First-principles data

## Al₂GaP₂As (I4̄m2)
GFN1-xTB (tight binding) results
lowest optical phonon at the zone centre (negative if imaginary): 78.27 cm⁻¹

## TaNbC₂ (P4/mmm)
PBE results
lowest optical phonon at the zone centre (negative if imaginary): 174.0 cm⁻¹

## TiMoC (R3m)
PBEsol results
lowest optical phonon at the zone centre (negative if imaginary): 219.9 cm⁻¹

## KSnP (P6₃mc)
PBEsol results
lowest optical phonon at the zone centre (negative if imaginary): 40.98 cm⁻¹

## GaAlN₂ (R3m), at 4.5 GPa
PBEsol results
lowest optical phonon at the zone centre (negative if imaginary): 174.3 cm⁻¹
mean lattice thermal conductivity at 300 K: 162.1 W/(m K)
lattice thermal conductivity across the c axis at 300 K: 182.3 W/(m K)
lattice thermal conductivity along the c axis at 300 K: 121.5 W/(m K)
mean lattice thermal conductivity at 300 K with a single isotope of each element: 178.4 W/(m K)

## dolomite CaMgC₂O₆ (R3̄), at 9 GPa
PBEsol results
lowest optical phonon at the zone centre (negative if imaginary): 126.3 cm⁻¹
mean lattice thermal conductivity at 300 K: 6.918 W/(m K)
lattice thermal conductivity across the c axis at 300 K: 7.236 W/(m K)
lattice thermal conductivity along the c axis at 300 K: 6.283 W/(m K)
mean lattice thermal conductivity at 300 K with a single isotope of each element: 6.952 W/(m K)
lab value: CaMgC2O6 (R-3): thermal conductivity = 5.1 W/(m K) (polycrystal, 308 K, measured on a machined disk); CaMgC2O6 (dolomite, R-3) at ambient pressure: thermal conductivity = 4.7 W/(m K) (single crystal, in the basal plane, 298 K), thermal conductivity = 4.3 W/(m K) (single crystal, along c, 298 K)

## NaCl, +0.75% biaxial strain in the (001) plane
LDA results
lowest optical phonon at the zone centre (negative if imaginary): 183.1 cm⁻¹

## WMoC (I4̄m2)
PBEsol results
lowest optical phonon at the zone centre (negative if imaginary): 132.6 cm⁻¹
resistivity from phonons at 300 K (in the basal plane): 20.15 μΩ cm
resistivity from phonons at 300 K (along c): 25.20 μΩ cm
electron-phonon coupling constant λ: 0.458
electrons' mean free path at 300 K: 5.879 nm

## MoAsBr (R3m), at 1 GPa
PBE+D3(BJ) results
lowest optical phonon at the zone centre (negative if imaginary): 146.2 cm⁻¹

## TaTiC (P3m1)
PET-OMAD-S (machine-learned potential) results
lowest optical phonon at the zone centre (negative if imaginary): 203.0 cm⁻¹

## NbAl (P3̄m1)
SevenNet-l3i5 (machine-learned potential) results
lowest optical phonon at the zone centre (negative if imaginary): 22.74 cm⁻¹

## matlockite-type CaFCl
PBE results
lowest optical phonon at the zone centre (negative if imaginary): 123.3 cm⁻¹